Within r2SCAN+rVV10, ordered K0.5Na0.5CeSe2 (space group P2/m) is found to have a net magnetic moment of 0.00 μB/atom. KY3S5 (space group Cmcm) was studied in HSE06 hybrid DFT, where its computed band gap equals 1.83 eV. Within DFT (PBEsol), GdMnSi (space group P4/nmm) is found to have a resistivity at 300 K (a) of 120 μΩ cm and a resistivity at 300 K (c) of 71 μΩ cm. the thallium nickel iridium oxide TlNi2IrO6 (space group R3) was studied in r2SCAN+U, where its plasma frequency equals 0.61 eV, its rms Fermi velocity equals 1.08 ×10⁵ m/s, its resistivity times mean free path equals 153 ×10⁻¹⁶ Ω m², its lowest plasma frequency equals 0.59 eV, its highest plasma frequency equals 0.61 eV and its resistivity times mean free path along best axis equals 152 ×10⁻¹⁶ Ω m². Within HSE06 with spin–orbit coupling, p-type conduction in Se4 Sn1 Te1 (space group P2/m) is found to have a Seebeck coefficient at 900 K (doping 1e+18 per cm³) of 26 μV/K, a Seebeck coefficient at 900 K (doping 1e+19 per cm³) of 78 μV/K, a Seebeck coefficient at 900 K (doping 1e+20 per cm³) of 274 μV/K and a Seebeck coefficient at 900 K (doping 1e+21 per cm³) of 143 μV/K. Within r2SCAN meta-GGA, intermetallic Sm6Os5Be7(11-20) (space group P63/mcm) is found to have a surface energy of 1.20 J/m2. The (010) surface of SiO2 (space group Ibam) (ending in O over Si, from the bulk band edges) was studied in r2SCAN meta-GGA, where its surface electron affinity equals 3.02 eV. Experimentally, SiO2 (phase not stated) has a surface electron affinity of 0.9 eV. Within PET-OMat-S (machine-learned potential), intermetallic Pt6CuNi3Al6 (space group I4mm) is found to have a formation energy of -0.54 eV/atom. Ge1 Pd1 S1 (space group Pca21) was studied in r2SCAN meta-GGA, where its distance to the next valence band equals 0.00 eV. A nitrogen atom occupying a selenium lattice site (N_Se) in ordered CdSe0.2S0.8 (space group R3m) was studied in r2SCAN+rVV10 with HSE06 band edges (remark: further charges may be stable), where its unpaired electrons (charge 0) equals 1 and its unpaired electrons (charge -1) equals 0.00. An oxygen vacancy defect (Vac_O) in Na2MgSi5O12 clinopyroxene (site 4g at 0.32 0.02 0.62) was studied in r2SCAN with HSE06 band edges, where its emission width at 300 K (hole capture at charge -1) equals 0.82 eV. Within r2SCAN meta-GGA, the lanthanum nickel boride LaNi2B2 (space group C2/c) is found to have a density of 7.03 g/cm³, an energy above competing phases of 21 meV/atom, a cohesive energy of 5.60 eV/atom and a states at Fermi level of 0.47 per eV per atom. MnGa4 (space group Im-3m) was studied in r2SCANh, where its lattice constant a equals 5.598 Å. As measured, it has a = 5.596 Å (cubic PtHg4 type, 300 K, powder X-ray diffraction). HfZr4In (space group P4/mmm) was studied in DFT (PBEsol), where its lowest optical phonon at the zone centre (negative if imaginary) equals 48.13 cm⁻¹. Within HSEsol, Cs2NaBiBr6 (space group Fm-3m) is found to have a computed least direct gap of 4.03 eV, a density of 4.41 g/cm³ and an energy above competing phases of 9 meV/atom. P on S's site in ZnS (space group P3m1) (site 1a at 0 0 0.09, in the growth that favours it most) was studied in r2SCAN with HSE06 band edges, where its formation energy with Fermi level in mid gap equals 0.61 eV. Holes in CaZn2As2 (space group P-3m1) was studied in HSE06 with spin–orbit coupling, where its highest power factor over relaxation time (with a coefficient of at least 100 microvolt per K, 300 K) equals 4.1 ×10¹⁰ W/(m K² s), its highest power factor over relaxation time (with a coefficient of at least 100 microvolt per K, 600 K) equals 13 ×10¹⁰ W/(m K² s) and its highest power factor over relaxation time (with a coefficient of at least 100 microvolt per K, 900 K) equals 32 ×10¹⁰ W/(m K² s). intermetallic YNi2Ir3 (space group P6/mmm) was studied in r2SCAN meta-GGA, where its field gradient Vzz (Y) equals 3.66 ×10²¹ V/m², its field gradient's asymmetry (Y) equals 0.00, its field gradient Vzz (Ni) equals -0.45 ×10²¹ V/m², its field gradient's asymmetry (Ni) equals 0.00, its quadrupole coupling size (Ni) equals 1.75 MHz and its highest NQR line (Ni) equals 0.874 MHz. Within r2SCAN meta-GGA, Fe2Rh3Sn (space group Cmmm) is found to have a formation energy of -0.27 eV/atom. Within HSE06 hybrid DFT, fresnoite-type (NH4)2V3O8 is found to have a computed band gap of 2.94 eV. Within DFT (PBEsol), ordered Ge0.625Sn0.375 (space group R3m) is found to have a formation energy of 0.05 eV/atom. the cesium lithium gadolinium bromide Cs2LiGdBr6 (space group Fm-3m) was studied in r2SCAN+rVV10, where its field gradient Vzz (Cs) equals 0.00 ×10²¹ V/m², its field gradient Vzz (Li) equals 0.00 ×10²¹ V/m², its field gradient Vzz (Gd) equals 0.00 ×10²¹ V/m², its field gradient Vzz (Br) equals 8.85 ×10²¹ V/m², its field gradient's asymmetry (Br) equals 0.00 and its quadrupole coupling size (Br) equals 66.0 MHz. the calcium bismuth hydride Ca2BiH (space group P4/nmm) was studied in r2SCAN meta-GGA, where its mean electron effective mass equals 0.49 m_e. ordered CdSn0.5Si0.5N2(010) (space group Pmn21) was studied in r2SCAN meta-GGA, where its surface ionization energy equals 4.70 eV.